DFT results

## Ca2MgMn2As2O2 in I4/mmm
DFT-r2SCAN results
net magnetic moment: 0.0 μB per atom

## platinum monogermanide in P6_3/mmc, cell parameters taken from PtSn
DFT (LDA) results
lowest optical phonon at the zone centre (negative if imaginary): -42.25 cm⁻¹

## SnPtS2Se2 in P2/m, 2D sheet, 1-layer-thick film
r²SCAN+D3(BJ) results
cleavage energy: 0.3 J/m²

## dicopper oxide in Pn-3m, [001] axis strained by +1.5%, remaining dimensions unchanged
rigid-ion Morse (force field) results
lowest optical phonon at the zone centre (negative if imaginary): 25.29 cm⁻¹

## ThRhBi in F-43m
DFT-HSE06 results
calculated least direct gap: 1.08 eV

## In3Se2S in Cm, 2D sheet, thickness of 2 layers
PBE+D3(BJ) results
cleavage energy: 0.3 J/m²

## ErGa2 in P6/mmm
DFT-r2SCAN results
remark: 4f moments left out
net magnetic moment: 0.0 μB per atom

## yttrium triamide in R3c
r²SCAN+D3 results
energy above competing phases: 10 meV/atom

## KPd2Cd2 in I4/mmm
DFT-r2SCAN results
density: 6.79 g/cm³
energy above competing phases: 185 meV/atom
cohesive energy: 2.42 eV/atom
states at Fermi level: 0.34 per eV per atom

## Mn7O8(AsO4) in F-43m, double counting: following, kelvin: 600
PBEsol+DMFT at 600 K, paramagnetic results
paramagnet's gap by DMFT: 0.0 eV
paramagnet's largest lasting local moment along one axis by DMFT: 4.8 μB
largest instantaneous local moment along one axis by DMFT: 4.86 μB

## titania in Pnma
DFT-r2SCAN results
density: 2.652 g/cm³
mean distance to the nearest neighbour: 1.830 Å
lattice constant a: 5.920 Å
lattice constant b: 3.732 Å
lattice constant c: 9.056 Å
shortest distance from Ti to another atom: 1.774 Å
observed: TiO2 (α): density 4.14 g/cm³

## SnSi2Ge3 in Imm2, +0.5% [001] uniaxial strain
HSE06@PBE results
calculated smallest direct gap: 1.166 eV

## KAu3S2 in P-3m1
DFT-r2SCAN results
electronic permittivity by r2SCAN: 6.39

## KCaIBr2 in Cmcm
r²SCAN+rVV10, averaged at 300 K results
mean hole mass: 1.23 mₑ

## aluminum trichloride in C2/m, 2D sheet, 1-layer-thick film
r²SCAN+D4 results
cleavage energy: 0.2 J/m²

## ThCu2Ge2 (103) surface in I4/mmm
r²SCAN+rVV10 results
surface energy: 1.1 J/m²

## thallium tantalum selenide in I-43m
DFT-PBEsol results
remark: without LO-TO splitting
highest zone-center phonon frequency: 273 cm⁻¹

## BaPt2Bi2 in P2_1/m
r²SCAN+rVV10 results
density: 12.09 g/cm³
energy above competing phases: -41 meV/atom
cohesive energy: 4.60 eV/atom
states at Fermi level: 0.51 per eV per atom

## Cs4PtAu3 in C2/m
DFT-PBEsol results
density: 7.40 g/cm³
states at Fermi level: 0.36 per eV per atom

## ZrSn2O6 in Pbcn
DFT-r2SCAN results
density: 6.48 g/cm³
energy above competing phases: 31 meV/atom
cohesive energy: 5.71 eV/atom

## tantalum orthoborate in I4_1/a
r²SCANh results
calculated band gap: 4.5 eV

## YPd2Si2 in I4/mmm
DFT-PBEsol results
formation energy: -1.0 eV per atom

## aluminium arsenide in Pbam
r²SCAN+rVV10 results
volume: 23 Å³ per atom
observed: AlAs (F-43m): volume 22.67 Å³/atom (diffraction)

## rock salt strontium monotelluride in Fm-3m
DFT-PBE results
calculated smallest direct gap: 2.462 eV
observed: smallest direct gap 3.6 eV (optical spectroscopy)

## rorisite (calcium chloride fluoride)
DD-r²SCANH results
calculated band gap: 9.2 eV

## CSi9 in R3m
PET-MAD-S 1.6 (machine-learned potential) results
elastic constant C44: 58.61 GPa
Poisson's ratio (Hill average): 0.246
Vickers hardness (empirical estimate): 9.136 GPa
longitudinal speed of sound in a polycrystal: 8.610 km/s
transverse speed of sound in a polycrystal: 4.995 km/s
elastic Debye temperature: 628.2 K

## ScTiSb in Cmcm
r²SCAN+rVV10, with faces that a learned potential relaxed and DFT didn't results
formation energy of a 5 nm particle, from slabs that a learned potential relaxed and DFT didn't: -0.580 eV per atom

## rubidium fluosilicate in P-3m1
DFT-HSE06 results
calculated least direct gap: 9.69 eV

## InSn8 in Imma
DFT-HSE06 results
calculated least direct gap: 0.76 eV

## magnesium germanium nitride in R-3m
DFT-r2SCAN results
hole mass (harmonic mean over directions): 0.684 m_e

## β-elemental tin, ε_biax = -0.8% in the (001) plane
PET-OMAD-S (machine-learned potential) results
lowest optical phonon at the zone centre (negative if imaginary): 43.03 cm⁻¹

## Sb2GaP2As in I-4m2
DFT-PBEsol results
calculated band gap: 0.0 eV